* C4H7ClN2Na2O4S [Imma, no. 74], electron transport: HSE06 + SOC S (900 K, doping 1e+18 cm⁻³) -709 μV/K, S (900 K, doping 1e+19 cm⁻³) -511 μV/K, S (900 K, doping 1e+20 cm⁻³) -312 μV/K, S (900 K, doping 1e+21 cm⁻³) -114 μV/K
* UFr2F8 [I4/mmm, no. 139]: r²SCAN+U mean net atomic charge of Fr from Bader analysis 0.97 e, mean net atomic charge of U from Bader analysis 3.37 e, mean net atomic charge of F from Bader analysis -0.66 e
* ThGaAl [P-6m2]: DFT-r2SCAN absorption cross section per unit volume of a small sphere in water from 400 to 700 nm 13 μm²/μm³, absorption cross section per unit volume of a small sphere in water from 700 to 1350 nm 3.8 μm²/μm³
* La2BaH8 [Immm, no. 71]: DFT-r2SCAN hull distance 7 meV/atom, crystal binding energy relative to isolated atoms 3.26 eV per atom, calculated density 4.89 g/cm3
* In2SnSe2Te2 [I-4m2, no. 119]: DFT-PBEsol volume per atom 28 Å^3/atom
* Ca2Ba2Sb2S [I4/mmm, no. 139]: r²SCAN + SOC (remark: The undoped crystal's own electrons and holes change the coefficient by 10 μV/K or more up to 10¹⁸ per cm³ at 900 K, and the second set's often at heavier doping and lower temperature too. Those values hang on the gap, and on giving electrons and holes the same relaxation time. r2SCAN usually makes a gap too narrow. HSE06 gives these bands a gap of 0.88 eV) undoped Seebeck coefficient at 900 K -116 μV/K
* I-WCu2S4, antisite W on the S sublattice (WS): r²SCAN+rVV10 with HSE06 band edges (remark: further charges may be stable) trap depth Ec − Et (0/+) 1.24 eV, trap level Et − Ev (-/0) 1.72 eV, trap depth Ec − Et (-/0) 0.61 eV
* CaBi6O20P4 [P-1, no. 2], T/K = 300: DFT-r2SCAN median MFP of heat-carrying phonons 15 nm, κ-weighted median phonon speed 2.1 km s⁻¹, median τ of heat-carrying phonons 6.4 ps
* Ga5InAs4 [R3m, no. 160]: DFT-HSE06 computed electronic band gap 0.0 eV
* AuIrTa2 [P4/mmm, no. 123]: DFT-r2SCAN tantalum electric field gradient (EFG) asymmetry parameter 0.00
* Ca2Zn4InGa3 [P-4m2]: DFT-r2SCAN In quadrupolar coupling constant CQ (absolute value) 147 MHz, frequency of the uppermost In NQR line 24.5 MHz
* TiTa2Ir [Ama2]: DFT-r2SCAN volume per atom 16 Å^3/atom
* SnRh6Mn5 [Immm, no. 71]: DFT-r2SCAN shortest Mn–Rh bond length 2.62 Å, shortest Rh–Sn bond length 2.68 Å
* Ti5Te [C2/m, no. 12]: DFT-r2SCAN elastic shear modulus 60 GPa, Young's modulus 153 GPa
* V2CaAs2 [I4/mmm, no. 139]: DFT-r2SCAN interband contribution to ε2 at 0.5 eV 19, interband contribution to ε2 at 0.75 eV 15, interband contribution to ε2 at 1 eV 24, interband contribution to ε2 at 1.25 eV 15, interband contribution to ε2 at 1.5 eV 13, interband contribution to ε2 at 2 eV 13
* ScMn3Cs2F12 [R-3m, no. 166]: DFT-r2SCAN mean-field transition temperature TMF 258 K, Curie–Weiss temperature 256 K
* SnSe [P21/m, no. 11]: r²SCAN+rVV10 vibrational free energy F_vib at T = 50 K 17 meV/atom, vibrational free energy F_vib at T = 100 K 9 meV/atom, vibrational free energy F_vib at T = 200 K -22 meV/atom, vibrational free energy F_vib at T = 298 K -65 meV/atom, vibrational free energy F_vib at T = 600 K -240 meV/atom, vibrational free energy F_vib at T = 1000 K -533 meV/atom
* Ga2FeZr3Hf3 [P-62m, no. 189]: DFT-r2SCAN electric field gradient (EFG) Vzz at hafnium nuclei 3.03 ×10²¹ V/m², hafnium electric field gradient (EFG) asymmetry parameter 0.33, Hf quadrupolar coupling constant CQ (absolute value) 247 MHz, frequency of the uppermost Hf NQR line 52.4 MHz, electric field gradient (EFG) Vzz at zirconium nuclei -7.57 ×10²¹ V/m², zirconium electric field gradient (EFG) asymmetry parameter 0.36
* IrAmNaH6 [F-43m, no. 216]: DFT-r2SCAN μ_0M_s 0.82 T
* amorphous WO3, interstitial Cu: DFT-HSE06 (remark: this method failed its lab check; a learned potential made the glass) standard deviation of the (+2/+1) trap level above EV among sites 0.26 eV
* BiPbTe3 [P21/m, no. 11], with the lattice vectors of GeBiTe3: r²SCAN+rVV10 average DOS within approximately ±0.2 eV of the Fermi level 0.463 states/eV per atom
* Ga2RuV5 [P-4m2, no. 115]: DFT-r2SCAN elastic shear modulus 89.2 GPa, Young's modulus 233 GPa, Poisson ratio (ν) 0.31, calculated density 7.73 g/cm3, bulk modulus (K) 202 GPa, elastic anisotropy index Aᵁ 0.28
* Ta5Mo [C2/m]: HISS volume per atom 18 Å^3/atom
* primitive tetragonal Rh4YB4, neutral Y-site vacancy (VY), under yttrium-rich conditions: DFT-r2SCAN E_f (unrelaxed) 4.52 eV, total magnetic moment change ΔM 0.0 Bohr magnetons
* BeCd4Se2Te3 [Imm2, no. 44]: DFT-r2SCAN (remark: without LO-TO splitting) top zone-centre optical mode 431 cm^-1
* RuEuTeO6 [P-31c, no. 163]: DFT-r2SCAN Eu magnetic moment 6.34 Bohr magnetons, Ru magnetic moment -0.90 Bohr magnetons
* alpha-PbO2-type GeO2 [Pbcn, no. 60]: PET-OMAD-S (machine-learned potential) κl,avg (300 K) 25.91 W/m-K, average lattice thermal conductivity of the isotopically pure crystal at room temperature 26.89 W/m-K; vs measured: GeO2 (P42/mnm): thermal conductivity = 52.9 W/(m K) (film, 1100 nm, along c, 300 K, time-domain thermoreflectance)
* PdMgSrSi2 [I-4m2, no. 119]: DFT-r2SCAN volume per atom 20 Å^3/atom
* GaCd2Ag [R3m, no. 160]: DFT-r2SCAN volume per atom 19 Å^3/atom
* AcKPo2 [R-3m, no. 166]: r²SCAN shifted to the HSE06 gap + SOC long-wavelength refractive index 2.60, high-frequency dielectric constant 6.76, real refractive index (589 nm) 3.36, long-wavelength refractive-index anisotropy 0.186, birefringence at 589 nm 0.574, energy at which direct absorption first reaches 1 per micrometre 1.95 eV
* a-Te-Se-Ge (34 at.% Se and 26 at.% Ge, balance Te): r²SCAN with HSE06's shift (remark: a learned potential made the glass; this method failed a lab check: Tauc gap, between like materials) computed optical band gap (Tauc) 1.034 eV
* NiH3 [Pm-3m, no. 221]: DFT-r2SCAN calculated density 5.576 g/cm3, average nearest-neighbor distance ⟨dNN⟩ 1.866 Å, length of lattice vector a 2.639 Å, average Ni-site bond length (12 nearest neighbors) 1.866 Å